Computed values

Formula; Symmetry; Case; Functional; Remark; Result; experiment
Ca3PtCu; Pmmn; -; r²SCAN; -; "volume-normalized absorption cross section of a small nanosphere in water (400–700 nm) 35 μm²/μm³; volume-normalized absorption cross section of a small nanosphere in water (700–1350 nm) 7.2 μm²/μm³"; -
Ba3CrSn2O9; C2/m; -; r2SCAN+U; -; "root-mean-square displacement of tin atoms along a at 298 K 0.050 angstrom; square root of the b-axis mean-square displacement of Sn at 298 K 0.050 angstrom; rms displacement of Sn along c at 298 K 0.050 angstrom; root-mean-square displacement of oxygen atoms along a at 298 K 0.082 angstrom; square root of the b-axis mean-square displacement of O at 298 K 0.082 angstrom; rms displacement of O along c at 298 K 0.082 angstrom"; -
rhombohedral indium monoselenide; -; at 300 K; r2SCAN+rVV10; -; "lattice thermal conductivity along the a axis 12 W m⁻¹ K⁻¹; lattice contribution to the b-axis thermal conductivity 12 W m⁻¹ K⁻¹; c-axis phonon thermal conductivity k_ph 1.6 W m⁻¹ K⁻¹"; thermal conductivity = 8.5 W/(m K) (γ, in the basal plane), thermal conductivity = 1.74 W/(m K) (γ, along c)
CaV4S8; Cm; -; r²SCAN; -; formation energy -1.31 eV per atom; -
Mg2Ag7Sn2Sb; Cmmm, No. 65; -; r²SCAN; -; "V_zz(Mg) 0.88 ×10²¹ V/m²; EFG asymmetry parameter η at the Mg site 0.35; Mg NQCC (absolute value) 4.22 MHz; highest ν_NQR(Mg) 1.24 MHz; V_zz(Sn) 5.83 ×10²¹ V/m²; EFG asymmetry parameter η at the Sn site 0.75"; -
ScTiFeSi2; C2/m, No. 12; -; r²SCAN; -; volume 15.1 Å^3/atom; -
SrYAgSe3; Cmcm; +0.5% biaxial strain in the (100) plane; r²SCAN; -; "maximum first-shell Y–neighbour separation r_max 2.960 angstrom; relative change in the (100) interplanar spacing -0.273 %"; -
V2Rh9Zn; P4/mmm; -; r²SCAN; -; resistivity–mean free path product along the worst axis 13.9 ×10⁻¹⁶ Ω m²; -
SrPbF6; R-3; -; PBEsol; doubtful: two programs disagree under PBEsol; volume 21.5 Å^3/atom; SrPbF6 (P42/mmc): volume = 15.20 Å³/atom (diffraction)
In3ThCl7; Cm, No. 8; -; r2SCAN+rVV10; -; calculated band-gap energy 2.88 eV; -
neodymium tetraboride; P4/mbm, No. 127; -; vdW-DF-cx; -; "a-axis length 7.221 angstrom; cell length c 4.104 angstrom"; a = 7.217, c = 4.102 Å (tetragonal)
CaFe4Sn6; Fmm2, No. 42; -; r²SCAN; -; "Drude plasma frequency 1.62 eV; RMS Fermi velocity 2.02 ×10⁵ m/s; ρλ 41.3 ×10⁻¹⁶ Ω m²; plasma frequency along the direction where it is lowest 1.08 eV; ω_p,max 2.06 eV; ρ × λ (best axis) 26.5 ×10⁻¹⁶ Ω m²"; -
KLiPuCl6; P-31c, No. 163; -; r2SCAN+rVV10; -; net magnetization 0.00 Bohr magnetons per atom; -
Y3FeZn; C2/m, No. 12; -; r²SCAN; -; "V_zz(Fe) -1.95 ×10²¹ V/m²; EFG asymmetry parameter η at the Fe site 0.82; V_zz(Zn) 3.87 ×10²¹ V/m²; EFG asymmetry parameter η at the Zn site 0.27; Zn NQCC (absolute value) 11.4 MHz; highest ν_NQR(Zn) 3.37 MHz"; -
Tb3CuSnS7; P63; N on S's site, site 2b at 1/3 2/3 0.81; DD-RSH-CAM; "further charges may be stable; 4f levels left out"; "(0/1-) level relative to the valence band maximum 1.53 eV; (0/1-) level's depth below the conduction band minimum 1.43 eV"; -
ordered In0.25Al0.75P0.75As0.25; Pmm2, No. 25; -; r²SCAN; -; "wavenumber of the lowest-lying optical phonon at the Brillouin zone centre (negative if imaginary) 75.53 1/cm; orientation-averaged phonon thermal conductivity at room temperature 32.59 W m⁻¹ K⁻¹; orientation-averaged phonon thermal conductivity at room temperature for isotopically pure material 32.66 W m⁻¹ K⁻¹"; -
BiI3(0001) [R-3] deposited on Ta3N5(001) [Cmcm]; -; -; r2SCAN+rVV10; -; "work of interfacial separation 0.435 J m⁻²; minimum distance across the interface d_min 3.07 angstrom; dipole potential step across the interface -0.576 eV"; -
PbC10N2H8Br2; C2/m, No. 12; free carriers (electrons); r2SCAN + SOC; -; "peak τ-scaled power factor σS²/τ at room temperature 5.0 ×10¹⁰ W/(m K² s); peak τ-scaled power factor σS²/τ at 600 K 5.3 ×10¹⁰ W/(m K² s); peak τ-scaled power factor σS²/τ at 900 K 4.4 ×10¹⁰ W/(m K² s)"; -
Y3Pd12Ag; P4/mmm; -; r²SCAN; -; "per-atom electron population of the occupied Y(4d) states 1.9; occupied Y 4d band center relative to the Fermi level -2.85 eV; per-atom electron population of the occupied Pd(4d) states 9.4; occupied Pd 4d band center relative to the Fermi level -2.49 eV; per-atom electron population of the occupied Ag(4d) states 9.8; occupied Ag 4d band center relative to the Fermi level -4.29 eV"; -
Ir(111) on BaF2(111) (fluorite structure); -; -; r2SCAN+rVV10 with HSE06 band edges; -; n-type barrier height 4.28 eV; -
Li6ReO6; P-1, No. 2; -; r²SCAN; -; "size of the spin moment per rhenium atom with spin-orbit interaction included 0.41 μ_B; total spin mag. moment incl. SO coupling 0.96 μB per formula unit"; -
Co4SnSe8; F-43m; -; r²SCAN; -; "⟨q_Bader⟩(Co) 0.59 e; ⟨q_Bader⟩(Sn) 1.17 e; ⟨q_Bader⟩(Se) -0.44 e"; -
C8H20Ga2O2; P-1, No. 2; -; r2SCAN+rVV10 shifted to the HSE06 gap; -; "refractive index at 29° from [001] at a wavelength of 589 nm 1.57; real part of the refractive index at 589 nm with the electric field 21° off the a axis 1.60; refractive index at 589 nm for light polarized at 37° to b 1.63"; -
BaAg2MnV2O8; P-3, No. 147; (10-10) slab, terminated by O (out of AgVO2), with AgVO (out of AgVO2) and O beneath, from the bulk band edges; HSE06; -; surface EA 3.44 eV; -
InCuO; Cmme, No. 67; -; PBEsol; doubtful; formation energy -0.47 eV per atom; -
Fe2Co5Si; Pbam; -; r²SCAN; -; "resistivity–mean free path product along the worst axis 16.0 ×10⁻¹⁶ Ω m²; transport spin polarisation 73 %"; -
RbPaSeS2; P4/mmm, No. 123; -; r2SCAN+rVV10; -; volume 30.0 Å^3/atom; -
TlSc5S8; C2/m, No. 12; -; r²SCAN; -; "energy above hull (E_hull) 15 meV atom⁻¹; E_coh per atom 5.29 eV per atom; mass per unit volume 3.61 g/cm3; DFT+SOC formation energy -2.001 eV per atom"; -
Mo8Pd; I4/mmm; on the lattice of Nb8Pd; r2SCAN+SOC; -; DOS within ~0.2 eV of E_F 0.971 states/eV per atom; -
YRu2Si2; I4/mmm, No. 139; -; r²SCAN; -; "per cent change in a-axis length for a unit-cell volume change of 1 per cent 0.28; per cent change in c-axis length for a unit-cell volume change of 1 per cent 0.45"; -
MgAuF6; C2/c, No. 15; -; r2SCAN shifted to the HSE06 gap; -; "calculated onset energy in excess of the band gap E_g 0.08 eV; threshold energy for direct absorption of 10 per micrometer 2.77 eV; direct-transition absorption coefficient α(589 nm) 0.00 per μm; ideal solar conversion efficiency of a 0.5 micron thick PV cell without phonon-assisted absorption 8.6 %"; -
La2Ga6Sn; P-3m1, No. 164; -; r²SCAN; -; "spectral position of the reflectivity minimum 460 nm; dip reflectance 61 %"; -